With r2SCAN+U, we obtain for Li4TaVO6 (C2) a heat of formation of -2.67 eV/atom.

Calculations on Ag2CuPSe4 (I-4, #82) with DFT-r2SCAN yield a heat of formation of -0.17 eV/atom.

Calculations on ordered In0.6Ga0.4Sb (I-4m2, #119) with DFT (LDA) (remark: doubtful: it includes the strain energy of another functional's geometry) yield a heat of formation of -0.10 eV/atom.

Calculations on AlB2-type MoB2 with DFT-HSE06 (remark: doubtful: it includes the strain energy of another functional's geometry) yield a heat of formation of -0.26 eV/atom. Measurements on MoB2 (P6/mmm) find a formation enthalpy of -96.2 kJ/mol (hexagonal, 298 K).

Calculations on Tl2PdBrCl3 (Amm2, #38) with r2SCAN+rVV10 yield a heat of formation of -0.94 eV/atom.

With DFT-r2SCAN, we obtain for BaMg3Ge8O20 (Pm, #6) a heat of formation of -2.11 eV/atom.

Calculations on La3Rh3Bi4 (I-43d, #220) with r2SCAN+rVV10 yield a heat of formation of -0.81 eV/atom.

With r2SCANh, we obtain for ordered Cd0.5Zn0.5Te (I-42d, #122) a heat of formation of -0.61 eV/atom.

Calculations on Si6P2S9 (P-43m, #215) with DFT-HSE06 yield a heat of formation of -0.59 eV/atom.

With r2SCAN+U, we obtain for NaUO2Br2 (Amm2, #38) a heat of formation of -2.49 eV/atom.

With PET-OMat-S (machine-learned potential), we obtain for Ta4TiC5 (Immm, #71) a heat of formation of -0.72 eV/atom.

With DFT-PBEsol, we obtain for ZnN2 (C2/m) a heat of formation of 0.28 eV/atom.

Calculations on NbIr4Al5 (P4/mmm, #123) with DFT-r2SCAN yield a heat of formation of -0.91 eV/atom.

Calculations on Hg2AsI2 (P-1, #2) with r2SCAN+D3(BJ) yield a heat of formation of -0.38 eV/atom.

Calculations on PbTa2O6 (P4/mmm) with DFT-r2SCAN yield a heat of formation of -2.76 eV/atom.

Calculations on Sn5PbAs6 (Cm) with HSE06+D3(BJ) yield a heat of formation of -0.02 eV/atom.

Calculations on Pt3Al (Pmmn, #59) with SevenNet-0 (machine-learned potential) yield a heat of formation of -0.67 eV/atom. As measured, Pt3Al (P4/mbm) has a formation enthalpy of -280 kJ/mol (quoted from the de Boer 1988 and Pretorius 1991 compilations).

Calculations on SrPtSi3 (I4mm, #107) with DFT-r2SCAN yield a heat of formation of -0.69 eV/atom.

With DFT-r2SCAN, we obtain for AlMo3O6 (R-3, #148) a heat of formation of -2.20 eV/atom.

With DFT-PBEsol, we obtain for Ca3ZnO (Pm-3m) a heat of formation of -1.25 eV/atom.

With DFT (LDA), we obtain for SrAg2Al3 (P6/mmm, #191) a heat of formation of -0.34 eV/atom.

Calculations on ordered In0.5Ga0.5S (C2/c, #15) with DFT-r2SCAN yield a heat of formation of -0.69 eV/atom.

Calculations on Mg2WSe5 (Pca2_1, #29) with r2SCAN+rVV10 yield a heat of formation of -0.87 eV/atom.

With DFT-r2SCAN, we obtain for Si2Se (Imma, #74) a heat of formation of -0.20 eV/atom.

Calculations on Gd2ScInO (P4/mmm) with SevenNet-l3i5 (machine-learned potential) (remark: not the ground state) yield a heat of formation of -1.50 eV/atom.

Calculations on Gd2ZnSb4 (P-4m2) with r2SCAN+rVV10 yield a heat of formation of -0.80 eV/atom.

Calculations on Ca2AgZn3 (Fmmm, #69) with DFT-r2SCAN yield a heat of formation of -0.28 eV/atom.

With DFT-PBEsol, we obtain for WGeAs (C2/m, #12) a heat of formation of -0.09 eV/atom.

Calculations on Ag8SnSe6 (Pmn21) with DFT-r2SCAN (remark: it relaxed far from the starting structure) yield a heat of formation of -0.20 eV/atom. Experiment gives it a formation enthalpy of -320.4 kJ/mol (298 K, EMF).

With vdW-DF2, we obtain for Ba2Cu2BiAs (P-3m1, #164) ((2,2) superlattice) (remark: doubtful: it includes the strain energy of another functional's geometry) a heat of formation of -0.69 eV/atom.

With DFT-r2SCAN, we obtain for Ti3Sn (Pm-3m, #221) a heat of formation of -0.30 eV/atom.

With DFT-r2SCAN, we obtain for Na2Mn3PuS6 (C2/m, #12) a heat of formation of -1.38 eV/atom.